Calculations on hexagonal Co₄Cr₃N₂ (space group P6₃/mmc) with DFT (PBE) yield an atomic volume of 9.8 A^3/atom.
With DFT (r2SCAN), we obtain for cubic RhRuMnSb (space group F4̄3m) an atomic volume of 15.2 A^3/atom.
With DFT (r2SCAN), we obtain for Y2InAs (space group I41/amd) an atomic volume of 27.4 A^3/atom.
With DFT (r2SCAN), we obtain for trigonal IrHfGe (space group P31m) (spin polarisation off) an atomic volume of 16.4 A^3/atom.
With WC, we obtain for cubic InB₃P₄ (space group P4̄3m) an atomic volume of 14.6 A^3/atom.
Measurements on ScB2 (P6/mmm) at ambient pressure find a volume of 10.08 Å³/atom (diffraction). Calculations on AlB2-type ScB₂ (1.5 GPa) with DFT (r2SCAN) yield an atomic volume of 10.0 A^3/atom.
With SevenNet-0 (machine-learned potential), we obtain for monoclinic NaRbH₂O₂ (space group Pm) ((001) plane strained biaxially by +3%) an atomic volume of 17.9 A^3/atom.
With r2SCAN+U, we obtain for tetragonal Ni₅O₆ (space group P4/mmm) an atomic volume of 9.6 A^3/atom.
With r2SCANh, we obtain for tetragonal AcON₃ (space group P4/nmm) an atomic volume of 15.5 A^3/atom.
In the lab, GeO2 (P42/mnm) shows a volume of 9.21 Å³/atom (diffraction). Calculations on beta-cristobalite-type GeO₂ (space group I4̄2d) with DFT (r2SCAN) yield an atomic volume of 16.1 A^3/atom.
Calculations on triclinic Ti₂Zn₂Na₂O₇ (space group P1) with r2SCAN+U yield an atomic volume of 12.4 A^3/atom.
Calculations on tetragonal MnCu₂Si (space group I4/mmm) with DFT (r2SCAN) yield an atomic volume of 12.2 A^3/atom.
Experimentally, Sr2NBr (R-3m) has a volume of 24.37 Å³/atom (diffraction). Calculations on rhombohedral Sr₂NBr (space group R3̄m) with DFT (PBE) yield an atomic volume of 25.0 A^3/atom.
With PET-OMAD-S (machine-learned potential), we obtain for hexagonal CuRu₃ (space group P6̄m2) an atomic volume of 13.0 A^3/atom.
Experiment gives GaNb3 (Pm-3n) a volume of 17.21 Å³/atom (diffraction). Calculations on A15 GaNb₃ with PET-OMAD-S (machine-learned potential) yield an atomic volume of 16.8 A^3/atom.
With r2SCAN+rVV10, we obtain for tetragonal LaSbSe (space group I4/mmm) an atomic volume of 27.9 A^3/atom.
With DFT (r2SCAN), we obtain for hexagonal NiRe₃ (space group P6₃/mmc) an atomic volume of 13.6 A^3/atom.
When LaKO2 (R-3m) is measured, the volume is 18.49 Å³/atom (diffraction). Calculations on rhombohedral LaKO₂ (space group R3̄m) with DFT-LDA yield an atomic volume of 17.5 A^3/atom.
In experiments on CuGaO2 (R-3m), the volume is 11.32 Å³/atom (diffraction). Calculations on 2H-CuGaO2 (space group P63/mmc) with DFT-LDA yield an atomic volume of 10.8 A^3/atom.
Experiment gives BP (F-43m) at ambient pressure a volume of 11.77 Å³/atom (diffraction). Calculations on wurtzite BP (space group P6₃mc) (4 GPa) with DFT (PBEsol) yield an atomic volume of 11.3 A^3/atom.
With hybrid DFT (HSE06), we obtain for rhombohedral TaGaMg₂O₆ (space group R3) an atomic volume of 10.4 A^3/atom.
In experiments on unstrained CdF2 (Fm-3m), the volume is 13.03 Å³/atom (diffraction). Calculations on fluorite CdF2 (space group Fm-3m) (-0.8% biaxial strain in the (001) plane) with DFT (PBEsol) yield an atomic volume of 12.9 A^3/atom.
When AuIn2 (Fm-3m) is measured, the volume is 22.91 Å³/atom (diffraction). With WC, we obtain for AuIn2 (space group Fm-3m) an atomic volume of 23.3 A^3/atom.
Measurements on GeS2 (I-42d) find a volume of 22.88 Å³/atom (diffraction). Calculations on orthorhombic GeS₂ (space group Pbam) with DFT (r2SCAN) yield an atomic volume of 24.5 A^3/atom.
Calculations on hexagonal Al₂TiZr₃ (space group P6̄m2) with DFT (r2SCAN) yield an atomic volume of 19.6 A^3/atom.
With r2SCAN+rVV10, we obtain for rhombohedral YH₂Cl (space group R3̄m) an atomic volume of 14.4 A^3/atom.
Calculations on monoclinic Li₃PH₅B (space group Cm) with DFT (r2SCAN) yield an atomic volume of 10.6 A^3/atom.
Calculations on trigonal CdBeSSe (space group P3m1) ((0001) plane strained biaxially by -1.5%) with DFT (PBEsol) yield an atomic volume of 20.1 A^3/atom.
As measured, PbF2 (Fm-3m) has a volume of 18.02 Å³/atom (diffraction). With DFT (PBEsol), we obtain for beta-PbF₂ an atomic volume of 17.1 A^3/atom.
With DFT (PBEsol), we obtain for orthorhombic B₃SbAs₂ (space group Imm2) an atomic volume of 15.0 A^3/atom.
Calculations on tetragonal BeZnBr₄ (space group I4̄) with DFT (r2SCAN) yield an atomic volume of 28.0 A^3/atom.
With rSCAN, we obtain for tetragonal GaBP₂ (space group P4̄m2) ((001) plane strained biaxially by -0.5%) an atomic volume of 15.7 A^3/atom.